DFT results

* hexagonal holmium hydroxide, conduction electrons: HSE06 Seebeck coefficient at 900 K (doping 1e+18 per cm³) -564 μV/K, Seebeck coefficient at 900 K (doping 1e+19 per cm³) -366 μV/K, Seebeck coefficient at 900 K (doping 1e+20 per cm³) -181 μV/K
* Ni4IrCu (C2/m): r2SCAN states at the Fermi level per eV per atom of its element (Ni 3d) 1.19, states at the Fermi level per eV per atom of its element (Ir 5d) 0.85, states at the Fermi level per eV per atom of its element (Cu 3d) 0.30
* Y6C2NTe3 (010) (C2/m), thickness t = 11.3 Å: r2SCAN+SOC theoretical band gap 0.00 eV
* Na2CaUO4 (P2/m): r2SCAN+U net magnetic moment 0.25 μB per atom
* SrAg5 (P6/mmm): r2SCAN highest phonon frequency 202 cm-1, mean phonon frequency 99 cm-1, Debye temperature of the mean phonon frequency 189 K, widest phonon gap 0 cm-1, zero point energy 18.3 meV/atom, isochoric specific heat at 298 K 0.234 J/(g K)
* Al2WO6 (100) (Pnma): r2SCAN surface energy 1.01 J/m²
* ScNi6Al6 (Immm): r2SCAN mean Bader basin volume (Sc) 10.9 Å³, mean Bader basin volume (Ni) 17.5 Å³, mean Bader basin volume (Al) 8.7 Å³
* CeRh (Cmcm): r2SCAN colour CIELAB (L*) 78, colour CIELAB (a*) 0.00, colour CIELAB (b*) -4, colour CIELAB (C*) 4
* Ba2PdGe6 (P-3m1): r2SCAN interband ε2 (3 eV) 14, interband ε2 (5 eV) 8.6
* Pa(SO4)2I (P-3m1): r2SCAN shifted to the HSE06 gap + spin-orbit coupling onset of direct absorption at 10 per μm 1.62 eV, efficiency of an ideal solar cell 0.5 μm thick by direct absorption 31.6 %
* CrV3Se6 (R3): r2SCAN states at the Fermi level per eV per atom of its element (Cr 3d) 0.28, states at the Fermi level per eV per atom of its element (V 3d) 1.49, states at the Fermi level per eV per atom of its element (Se 4p) 0.32
* Ca4BiO(PO4)3 (P2_1/m): r2SCAN energy above hull 1 meV/atom, cohesive energy 5.65 eV/atom, density 4.16 g/cm³, formation energy with spin-orbit coupling -2.880 eV/atom
* Ag2CdGeTe2Se2 (Fmm2), electrons: r2SCAN + spin-orbit coupling (remark: The undoped crystal's own electrons and holes change the coefficient by 10 μV/K or more up to 10¹⁸ per cm³ at 300 K, up to 10¹⁹ at 600 K and up to 10¹⁹ at 900 K, and the second set's often at heavier doping and lower temperature too. Those values hang on the gap, and on giving electrons and holes the same relaxation time. r2SCAN usually makes a gap too narrow. HSE06 gives these bands a gap of 0.41 eV) Seebeck coefficient at 900 K (doping 1e+18 per cm³) -44 μV/K, Seebeck coefficient at 900 K (doping 1e+19 per cm³) -76 μV/K, Seebeck coefficient at 900 K (doping 1e+20 per cm³) -127 μV/K
* CaLaPd5As2 (P4/mmm): r2SCAN colour CIELAB (L*) 78, colour CIELAB (a*) -2, colour CIELAB (b*) 5, colour CIELAB (C*) 5
* Ca2SiO4(100) [Pnma]/SiO2(100) [P4_12_12] junction: r2SCAN+rVV10 shortest distance across 1.65 Å
* ordered Cs0.5Rb2.5AuC4N4 (P1): r2SCAN highest zone-centre vibration of the computed cell 2142 cm⁻¹
* CoCrSbO6 (P4_2nm): r2SCAN+U electron density of states mass 12 m_e, effective density of conduction states at 300 K 1.1e+21 per cm³, distance to the next conduction band of its spin 0.00 eV, hole mass 8.9 m_e, hole density of states mass 13 m_e, effective density of valence states at 300 K 1.1e+21 per cm³
* Cu3AsS3Se (Cm), -2.25% (010) biaxial strain, out-of-plane dimension fixed: LDA density of states within about 0.2 eV of the Fermi level 0.120 states/eV per atom
* LiZnPO4 (I-4), -1% uniaxial strain along [100]: optB88-vdW+U volume 11.6 Å³ per atom [experiment: unstrained LiZnPO4 (Cc): volume 11.97 Å³/atom (diffraction)]
* BeCdSi2As4 (I-4), -2.25% axial strain in the [001] direction: HSE06 mean transverse strain 0.742 %
* In4AlNSb4 (R3m): r2SCAN (remark: without LO-TO splitting) highest zone-center phonon frequency 513 cm⁻¹
* Sc3Pd2Ga4 (P-6): AM05 formation energy -0.82 eV per atom
* TiSnTaSe6 (P3m1), +1% (10-10) biaxial strain: HSE06+D3(BJ) density of states within about 0.2 eV of the Fermi level 0.248 states/eV per atom, energy relative to the unstrained cell 1.379 meV/atom, mean in-plane stress, positive in tension 1.016 GPa
* Ca2MgGeN (P4/mmm): r2SCAN mean Bader charge (Ca) 1.37 e, mean Bader charge (Mg) 1.58 e, mean Bader charge (Ge) -2.08 e, mean Bader charge (N) -2.25 e